Calculations on AgZn2AlS4 in I-42m with r2SCAN meta-GGA yield an Al-site Vzz of -0.81 ×10²¹ V/m², an asymmetry parameter of the electric field gradient at Al of 0.00, an abs(CQ) for Al of 2.88 MHz, a position of the highest-frequency peak in the aluminum NQR spectrum of 0.865 MHz, a S-site Vzz of -4.40 ×10²¹ V/m² and an asymmetry parameter of the electric field gradient at S of 0.09.

With r2SCAN meta-GGA, we obtain for TbWB4 in Pbam (at 300 K) an upper cut-off frequency enclosing 50% of the integrated spectral thermal conductivity κ(ω) of 90 cm^-1 and an upper cut-off frequency enclosing 90% of the integrated spectral thermal conductivity κ(ω) of 140 cm^-1.

With r2SCAN+rVV10, we obtain for a random alloy of SnSe0.5Te0.5 in Pnma a formation energy from the elements of -0.4 eV per atom.

With r2SCAN meta-GGA, we obtain for Ga₄AgBa₂Si₃ in P4̄m2 a real relative permittivity (n² − k²) at 633 nm of -3.1 and an ε2 at 633 nm of 23.

Calculations on a neutral vacancy on the F sublattice in HfAg₂F₆ in P6̄2m (3g (0.66, 0, 0.5), fluorine-rich growth) with r2SCAN meta-GGA yield a defect formation energy without geometry optimisation of 5.68 eV and a change in net magnetic moment of 0.9 μB.

Calculations on BaCaZnAs2 in Cmc21 with r2SCAN and r2SCAN+rVV10 (remark: signs depend on the cell's orientation) yield a r33 (electronic contribution) of 0.41 pm/V, a r13 (electronic contribution) of -0.12 pm/V, a r51 (electronic contribution) of -0.12 pm/V, a r23 (electronic contribution) of 0.17 pm/V and a r42 (electronic contribution) of 0.17 pm/V.

Calculations on a Pt₃Si/CdSe (0001) stack with r2SCAN with HSE06 band edges (remark: this method failed its lab check) yield a φBn of 0.04 eV and a φBp of 1.37 eV.

Calculations on BaSnO3 in R-3c with r2SCAN meta-GGA yield a cell volume per atom of 14 Å³ per atom. Experiment gives BaSnO3 (Pm-3m) a volume of 13.87 Å³/atom (diffraction).

With r2SCAN meta-GGA, we obtain for AlNiLa₃S₇ in P6₃ (T = 600 K) a 100 × F_cubic/F_harmonic at classical thermal displacements of 25, a four-phonon percentage of the total scattering rate of heat-carrying phonons of 8 and a coherence contribution to lattice thermal conductivity in percent of 25.

Calculations on Hf3Co8Ni in R3m with r2SCAN meta-GGA yield a 5d orbital population per Hf atom (occupied states) of 3.2, an occupied Hf 5d band center relative to the Fermi level of -2.86 eV, a 3d orbital population per Co atom (occupied states) of 7.8, an occupied Co 3d band center relative to the Fermi level of -2.69 eV, a 3d orbital population per Ni atom (occupied states) of 8.8 and an occupied Ni 3d band center relative to the Fermi level of -1.79 eV.

With r2SCAN meta-GGA, we obtain for Na3BeAlSi2O8 in P21212 an effective mass of electrons of 0.50 mₑ.

With r2SCAN meta-GGA, we obtain for Ir₇Cr₃ in C2/m a magnetic moment per atom of 0.5 μB/atom.